Calculations on a (001) slab of Ir2Pt6BeSi3 (iridium platinum beryllium silicide) [#115] with r²SCAN yield a WF of 5.10 eV.
Calculations on NiTi [P21/m] with GGA-PBEsol yield a lattice constant a of 2.887 Å, a b of 3.975 Å, a cell parameter along the c axis of 4.737 Å, a density of 6.679 g/cm^3, a ⟨dNN⟩ of 2.496 Å and a conventional unit-cell parameter β of 102.9 deg. When it is measured, a = 2.884, b = 4.11, c = 4.665 Å (10 K, powder neutron diffraction, on the paper's own axes) and the density is 6.45 g/cm³ (martensite).
Calculations on a (110) slab of B2NP [#26] (7.5 Å thick) with HSE12 (remark: doubtful: it includes the strain energy of another functional's geometry) yield an E_surf of 0.52 J m⁻².
Calculations on the (010) surface of Ag2Cr2O7 [P-1] (ending in half a plane of O over O, from the bulk band edges) with HSE06 yield a surface electron affinity (EA) of 5.34 eV.
Calculations on the Sc-Ru-Al compound Sc2Ru3Al2 [#12] with r²SCAN yield a Ru–Ru nearest-neighbor distance of 2.48 Å, a nearest-neighbour Ru–Al distance of 2.54 Å and a nearest-neighbour Sc–Ru distance of 2.71 Å.
With MACE-MPA-0 (machine-learned potential), we obtain for Ba3ScBi2O9 (barium scandium bismuth oxide) [#164] a V/N of 15.9 Å^3/atom.
With GGA-PBEsol, we obtain for Ti4Bi2Sb5As [Amm2] (+1.2% biaxial strain in the (010) plane) a density of electronic states g(E) within roughly 0.4 eV on either side of the Fermi level of 0.467 states/eV per atom, an E_strain of 3.625 meV/atom and an average in-plane stress (tensile positive) of 2.206 GPa.
Calculations on CrFO4S [#2] with r2SCAN+U yield a vibrational Helmholtz free energy at 50 K of 93 meV/atom, a vibrational Helmholtz free energy at 100 K of 92 meV/atom, a vibrational Helmholtz free energy at 200 K of 85 meV/atom, a vibrational Helmholtz free energy at 298 K of 72 meV/atom, a vibrational Helmholtz free energy at 600 K of 2 meV/atom and a vibrational Helmholtz free energy at 1000 K of -143 meV/atom.
Calculations on the Hf-Ti-Rh compound Hf2TiRh5 [#55] with r²SCAN yield a plasma frequency ωp of 3.06 eV, a r.m.s. Fermi speed of 3.42 ×10⁵ m/s, a λ × ρ0 of 20.6 ×10⁻¹⁶ Ω m², a ħω_p,min of 2.91 eV, a maximum plasma frequency of 3.21 eV and an electrical resistivity times electron mean free path (ρ·λ) for transport along the best axis of 19.4 ×10⁻¹⁶ Ω m².
With r²SCAN, we obtain for CrB-type calcium monosilicide (-2% uniaxial deformation along [100]) a softest optical mode frequency at q = 0 (negative if unstable) of 159.2 cm⁻¹, a dimensionless electron–phonon coupling λel-ph of 0.244 and an electron mean free path λ (300 K) of 10.11 nm.
With r2SCAN+D3(BJ), we obtain for Li2HCl [R-3m] an effective mass of electrons of 0.48 m0.
Calculations on CaCu6Sb2 [P4/mmm] with r²SCAN yield an energy width ΔE of the hyperbolic window of 0.00 eV and an absorptive part ε2 of the interband dielectric function averaged from 800 to 2500 nm of 28.
Calculations on Ta2Nb4C3S3 [C2/c] with r²SCAN yield a V/N of 13.8 Å^3/atom.
Calculations on holes in Mg3Sn2O7 [Cmc21] with r2SCAN+SOC (remark: The holes are so heavy that they may hop rather than move in bands, which the calculation assumes) yield a thermopower S with 1e+18 carriers/cm³ at 900 K of 897 uV/K, a thermopower S with 1e+19 carriers/cm³ at 900 K of 698 uV/K, a thermopower S with 1e+20 carriers/cm³ at 900 K of 500 uV/K and a thermopower S with 1e+21 carriers/cm³ at 900 K of 302 uV/K.
With r2SCAN+rVV10, we obtain for P4132 Ta3Al2C(100) on I-42m Zr3GeO8(001) (remark: this method failed a lab check: work of separation) a separation work of 2.36 J m⁻².
Calculations on Nb4B (niobium boride) [#125] with r²SCAN yield a V/N of 16.3 Å^3/atom.